Computed values

According to r2SCAN meta-GGA, BaGeReO6 (P312, #149) has an electron mass (in the ab plane) of 3.2 m_e and an electron mass (along c) of 31 m_e.
At the r²SCAN+rVV10 level, orthorhombic BiSbSe3 shows an electron mass within layers of 0.56 m_e, an electron density of states mass of 0.44 m_e, an effective density of conduction states at 300 K of 7.4e+18 per cm³, a distance to the next conduction band of 0.29 eV, a hole mass of 1.4 m_e and a hole mass within layers of 1.1 m_e.
According to HSE06 hybrid DFT, LiSrHg2F8 (P-1, #2) has a theoretical gap of one spin of 4.73 eV.
At the r2SCAN meta-GGA level, AgPdPt2O6 (Cmmm) shows a shear modulus of 59.9 GPa, a Young's modulus of 164 GPa, a Poisson ratio of 0.37, a density of 9.98 g/cm³, a hydrostatic bulk modulus of 206 GPa and a universal anisotropy index of 2.2.
According to r²SCAN+rVV10, TlV3O6(SeO3)2 (P63) (at 600 K) has a lattice thermal conductivity within one 100 nm grain (a) of 1.1 W/(m K), a lattice thermal conductivity within one 100 nm grain (b) of 1.1 W/(m K) and a lattice thermal conductivity within one 100 nm grain (c) of 0.49 W/(m K).
At the r²SCAN+rVV10 level, CsDyCdSe3 (Cmcm, #63) shows an isochoric specific heat at 298 K of 0.225 J/(g K).
According to r²SCAN+rVV10, hexagonal Hf(0001)/tetragonal ThOTe(001) has a shortest distance across of 2.78 Å and an interface dipole of 0.02 eV.
According to DFT (PBEsol), Y3HfAl8 (P3m1, #156) has a density of states within about 0.4 eV of the Fermi level of 0.512 states/eV per atom, a shear modulus (Hill average) of 71.46 GPa, a Young's modulus (Hill average) of 170.2 GPa, an elastic constant C11 of 195.3 GPa, an elastic constant C12 of 44.05 GPa and an elastic constant C13 of 46.29 GPa.
According to r2SCAN meta-GGA, Ba2In2Sn2P (C2/m, #12) (remark: metallic, and in good metals electrons carry most of the heat) has a bulk over shear modulus of 1.96, a longitudinal sound speed of 3.01 km/s, a transverse sound speed of 1.66 km/s, a mean sound speed of 1.85 km/s, a Debye temperature of 173 K and a minimum lattice thermal conductivity of 0.35 W/(m K).
At the r²SCAN+SOC level, electrons as charge carriers in Ca2Sb2O2Se3 (C2/m, #12) (remark: The undoped crystal's own electrons and holes change the coefficient by 10 μV/K or more up to 10¹⁸ per cm³ at 600 K and up to 10¹⁹ at 900 K, and the second set's often at heavier doping and lower temperature too. Those values hang on the gap, and on giving electrons and holes the same relaxation time. r2SCAN usually makes a gap too narrow. HSE06 gives these bands a gap of 0.63 eV) shows a highest power factor over relaxation time (300 K) of 20 ×10¹⁰ W/(m K² s), a highest power factor over relaxation time (600 K) of 55 ×10¹⁰ W/(m K² s) and a highest power factor over relaxation time (900 K) of 84 ×10¹⁰ W/(m K² s).
At the G0W0@r²SCAN level, AlN (P4332) shows a least direct gap by G0W0 from r2SCAN of 2.21 eV and an excess of the least direct gap over the band gap by G0W0 from r2SCAN of 0.00 eV. Measurements on AlN (F-43m) find a smallest direct gap of 5.93 eV (film, spectroscopic ellipsometry).
At the G0W0@HSE06 level, SrMg3SiN4 (I41/a, #88) (geometry: r2SCAN) shows a theoretical least direct gap of 4.95 eV.